GaNb(PO<sub>4</sub>)<sub>2</sub>(SO<sub>4</sub>) (Cc, #9) by r2SCAN (remark: has imaginary modes; without LO-TO splitting) => highest zone-center phonon 1346 cm⁻¹
Y3Ni7Si4 (C2/m) by r2SCAN => width of hyperbolic range 0.00 eV, mean interband ε2 from 800 to 2500 nm 40
ZrSe<sub>2</sub>(0001) with a Pd<sub>2</sub>Si(0001) overlayer by r2SCAN+rVV10 (remark: this method failed a lab check: work of separation) => work of separation 1.07 J/m²
CePS4 (I41/acd) by r2SCAN => field gradient Vzz (P) 0.18 ×10²¹ V/m², field gradient's asymmetry (P) 0.73
CaTi<sub>2</sub>Bi<sub>2</sub>O (P4/mmm, #123) by r2SCAN => states at Fermi level with spin-orbit coupling 0.23 per eV per atom
In4AsSb3 (P-4m2) by r2SCAN => bulk modulus 46 GPa
LiMg<sub>2</sub>InTe<sub>4</sub> (I-42m, #121) by r2SCAN+SOC => valence split off energy 0.82 eV, valence spin splitting 0.00 meV, conduction spin splitting 0.00 meV, conduction spin splitting coefficient α 0.13 eV Å
BaAgPdZn<sub>2</sub> (F222, #22) by HISS (remark: doubtful: a label or description may not fit the structure that was computed) => energy of mixing from BaAg2Zn2 and BaPd2Zn2 in the I4/mmm structure 22.14 meV/atom
Y<sub>2</sub>CuGa (P4/mmm, #123), substitutional Li impurity at the Ga site, 1 out of 8 by r2SCAN => lattice constant a 3.499 Å, lattice constant c 7.175 Å, mean distance from the doped site to its 14 nearest neighbours 3.267 Å, change in volume per atom 0.472 %
YbCo<sub>6</sub>Ge<sub>6</sub> (P6/mmm, #191) by r2SCAN => interband ε2 (0.5 eV) 62, interband ε2 (0.75 eV) 42, interband ε2 (1 eV) 36, interband ε2 (1.25 eV) 27, interband ε2 (1.5 eV) 25, interband ε2 (2 eV) 16
NaLaLiInCl<sub>6</sub> (R3, #146) by PBEsol => mean electronic relative permittivity 3.304, long-wavelength refractive index (mean over directions) 1.818, birefringence (extraordinary less ordinary index) -0.054
Ag(C<sub>4</sub>H<sub>4</sub>N<sub>2</sub>)(NO<sub>2</sub>) (C2/c, #15), negative charge carriers (e⁻) by r2SCAN+SOC => Seebeck coefficient at 600 K (doping 1e+18 per cm³) -659 μV/K, Seebeck coefficient at 600 K (doping 1e+19 per cm³) -462 μV/K, Seebeck coefficient at 600 K (doping 1e+20 per cm³) -271 μV/K, Seebeck coefficient at 600 K (doping 1e+21 per cm³) -120 μV/K
InScAu<sub>2</sub>Si<sub>2</sub> (P-6m2, #187) by LDA (VWN) => density of states within about 0.2 eV of the Fermi level 0.367 states/eV per atom
ordered Mg<sub>0.5</sub>Zn<sub>0.5</sub>Se (R3m, #160) by LDA => electron effective mass 0.12 electron masses
Ba<sub>2</sub>HfVS<sub>6</sub> (Fm-3m, #225) by r2SCAN => theoretical band gap with spin-orbit coupling 0.00 eV
fluorite-type PtGa2 (Fm-3m), +1% uniaxial strain along [001] by r2SCAN => lowest optical phonon at the zone centre (negative if imaginary) 163.7 cm⁻¹, resistivity from phonons at 300 K (in the basal plane) 11.26 μΩ cm, resistivity from phonons at 300 K (along c) 10.73 μΩ cm, electron-phonon coupling constant λ 0.703, electrons' mean free path at 300 K 7.879 nm; vs experiment: unstrained PtGa2 (Fm-3m): resistivity = 19.05 μΩ cm (single crystal, 293 K, four-probe)
K<sub>3</sub>Ca(CO<sub>3</sub>)(PO<sub>4</sub>) (P2<sub>1</sub>/m, #11) by r2SCAN => electron effective mass 0.63 electron masses
Sr<sub>2</sub>Zn<sub>3</sub>Ga (Fmmm, #69) by r2SCAN => nearest neighbours (Zn–Ga) 2.54 Å, nearest neighbours (Sr–Zn) 3.34 Å
Sr<sub>3</sub>Pd<sub>2</sub>Ag<sub>4</sub> (C2/m, #12) by r2SCAN => field gradient Vzz (Pd) 5.51 ×10²¹ V/m², field gradient's asymmetry (Pd) 0.07, quadrupole coupling size (Pd) 87.9 MHz, highest NQR line (Pd) 26.3 MHz
Sc<sub>5</sub>MgAl<sub>4</sub> (P4/mmm, #123) by r2SCAN => magnetic moment 0.00 μB per atom
K2NiVS4 (Fddd) by r2SCAN+rVV10 => electrons per atom (filled shells, K 3p) 6.0, band centre from the valence band top (filled shells, K 3p) -14.03 eV, electrons per atom (filled shells, Ni 3d) 8.6, band centre from the valence band top (filled shells, Ni 3d) -2.14 eV, electrons per atom (filled shells, V 3d) 3.8, band centre from the valence band top (filled shells, V 3d) -3.00 eV
ordered GaP<sub>0.2</sub>As<sub>0.6</sub>Sb<sub>0.2</sub> (Imm2, #44), (0 1 0) face, thickness t = 8.1 Å by r2SCAN => surface electron affinity 3.93 eV
Mg<sub>2</sub>Al<sub>2</sub>Se<sub>3</sub>Te<sub>2</sub> (P-3m1, #164), neutral Mg antisite on the Al site, 63-atom cell, μ<sub>i</sub> = μ<sub>i</sub>(pure element) by r2SCAN+D3(BJ) => formation energy 0.46 eV
V<sub>2</sub>CSb (P6<sub>3</sub>/mmc, #194), (0001)-plane biaxial strain: +3% by PBEsol+DMFT => largest lasting moment of a d shell in the paramagnet 0.263 μB, largest instantaneous moment of a d shell 1.839 μB, mass enhancement of the quasiparticles 1.273